First-principles data

Crystal & Symmetry & Case & Theory & Remark & Result & lab value \\
\hline
C5H14N2O7Se2V & P21, No. 4 & - & r2SCAN+rVV10 & - & V local moment 0.67 Bohr magnetons & - \\
Pt12Pd3Ru & P4/mmm, No. 123 & - & r²SCAN & - & net magnetic moment μ 0.34 μ_B/atom & - \\
Ta3SiC & Cmcm, No. 63 & - & r²SCAN & - & B0 256 GPa & - \\
Al2GaHf & Fmmm, No. 69 & - & HISS & - & calculated energy band gap 0.00 eV & - \\
Sn6Fe6Y & Immm, No. 71 & - & r²SCAN & - & average net Bader charge per Y atom 1.53 e; average net Bader charge per Fe atom 0.01 e; average net Bader charge per Sn atom -0.26 e & - \\
CuGdCaSe2S & Cmcm, No. 63 & - & r²SCAN & - & ΘCW -1.7 K & - \\
luzonite-type Ga3InP4 & P-43m, No. 215 & (210) face, outermost layer P, subsurface 2 Ga, from the bulk band edges & HSE & - & surface electron affinity χ 3.34 eV & - \\
GaTlSrP2 & C2/m, No. 12 & - & HSE & - & formation energy per atom -0.59 eV atom⁻¹ & - \\
GaPtSi & F-43m, No. 216 & V_{Ga}[0] center, 48-atom cell & HSE & doubtful & average DOS within approximately ±0.4 eV of the Fermi level 0.361 states/eV per atom & - \\
InPSe2S2 & P1, No. 1 & at 300 K & r2SCAN+rVV10 & - & phonon frequency at which cumulative κ_lat reaches 50% of the total 34 cm^-1; phonon frequency at which cumulative κ_lat reaches 90% of the total 54 cm^-1 & - \\
full-Heusler Pd2MgSb & - & - & r²SCAN & - & DOS at the Fermi level 0.30 per eV per atom & - \\
Sn3Se2S2 & C2/m, No. 12 & holes & HSE06 with spin–orbit coupling & - & (PF/τ)_max (300 K) 6.1 ×10¹⁰ W/(m K² s); (PF/τ)_max (600 K) 14 ×10¹⁰ W/(m K² s); (PF/τ)_max (900 K) 21 ×10¹⁰ W/(m K² s) & - \\
simmonsite AlLiNa2F6 & - & holes & r2SCAN with spin–orbit coupling & The holes are so heavy that they may hop rather than move in bands, which the calculation assumes & Seebeck coefficient S at T = 600 K and doping concentration 1e+18 cm⁻³ 912 uV/K; Seebeck coefficient S at T = 600 K and doping concentration 1e+19 cm⁻³ 714 uV/K; Seebeck coefficient S at T = 600 K and doping concentration 1e+20 cm⁻³ 516 uV/K; Seebeck coefficient S at T = 600 K and doping concentration 1e+21 cm⁻³ 317 uV/K & - \\
AuAgY2O4 & P-6m2, No. 187 & at 300 K & r²SCAN & - & upper cut-off frequency enclosing 50% of the integrated spectral thermal conductivity κ(ω) for 100 nm grains 84 cm^-1; upper cut-off frequency enclosing 90% of the integrated spectral thermal conductivity κ(ω) for 100 nm grains 224 cm^-1 & - \\
InRb3Se3 & C2/m, No. 12 & - & r2SCAN+rVV10 & - & average net Bader charge per Rb atom 0.80 e; average net Bader charge per In atom 1.07 e; average net Bader charge per Se atom -1.16 e & - \\
TiMnO3-I & - & - & r2SCAN+U & - & volume per atom 10.9 Å³ per atom & volume = 10.89 Å³/atom (diffraction) \\
Cu3Er2RbS5 & Cmcm, No. 63 & - & r²SCAN & - & me* along a 0.30 mₑ; me* along c 1.8 mₑ; electron effective mass along the b axis 1.8 mₑ & - \\
AgMgAlF6 & P-31c & - & r²SCAN & - & average Bader volume of Ag 20.3 Å³; average Bader volume of Mg 4.5 Å³; average Bader volume of Al 3.0 Å³; average Bader volume of F 14.6 Å³ & - \\
CaFe2O4-type La2BaO4 & - & V_{Ba} center, in the growth that favours it most & r2SCAN with HSE06 band edges & - & formation energy ΔEf with the Fermi level at the center of the bandgap 0.08 eV & - \\
Na3Rh4Ga4 & I-43m & - & r²SCAN & - & formation energy per atom -0.36 eV atom⁻¹ & - \\
MnAlCr4S8 & F-43m & - & r2SCAN with spin–orbit coupling & - & orbital contribution to the Mn magnetic moment with spins oriented along the a axis 0.005 Bohr magnetons; orbital contribution to the Cr magnetic moment with spins oriented along the a axis -0.019 Bohr magnetons & - \\
C7H9N & C2/c, No. 15 & - & rVV10 & - & lowest ω_opt(Γ) (< 0 if imaginary) 48.41 cm^-1 & - \\
Rh2ZnIn & Fm-3m & - & r²SCAN & - & shear modulus μ 76.2 GPa; Young's modulus 201 GPa; Poisson's coefficient ν 0.32; ρ 10.8 g cm⁻³; bulk modulus −V(∂P/∂V) 183 GPa; universal anisotropy 0.37 & - \\
AlZn3Ni12 & P4/mmm, No. 123 & - & r²SCAN & - & Al local moment -0.03 Bohr magnetons & - \\
perovskite CrHoO3 & - & - & r2SCAN+U & - & splitting between the top valence band and the next same-spin band 0.00 eV & - \\
Ruddlesden-Popper Ba2ZrO4 & I4/mmm & - & r²SCAN & - & ρ 6.02 g cm⁻³; formation energy with respect to competing phases -9 meV/atom; cohesive energy 6.40 eV atom⁻¹ & - \\
Ta5EuK2O15 & Pbam, No. 55 & - & r²SCAN & - & Vzz at the K nucleus 1.57 ×10²¹ V/m²; asymmetry parameter of the electric field gradient at K 0.37; magnitude of the K quadrupole coupling constant 2.30 MHz; frequency of the uppermost K NQR line 1.17 MHz & - \\
Ge2SbS3 & P21/m & at 300 K & r2SCAN+rVV10 & - & median mean free path Λ of thermal energy carriers 13 nm; κ-weighted median phonon speed 1.9 km s⁻¹; median τph (heat carriers) 5.5 ps & - \\
O-terminated diamond(110)/PtAl2 interface & - & - & r²SCAN & - & interface energy per unit area -3.13 J m⁻² & - \\
ZnS & P6222, No. 180 & - & HSE06+D3 & with a line 85% as strong at 248 cm⁻¹ & dominant Raman peak frequency from the HSE06 hybrid functional 351 cm^-1 & - \\
Nb3SBr7 & P3m1, No. 156 & - & r2SCAN+rVV10 & - & formation energy per atom -1.20 eV atom⁻¹ & - \\
ScBiO3 & C2/c, No. 15 & - & HSE & - & electronic part of the relative permittivity (εel) 4.92; refractive index 2.22; optical anisotropy Δn 0.096; below-bandgap Fresnel reflectance 0.143; high-frequency polarizability α∞ 9.31 Å³ per formula unit & - \\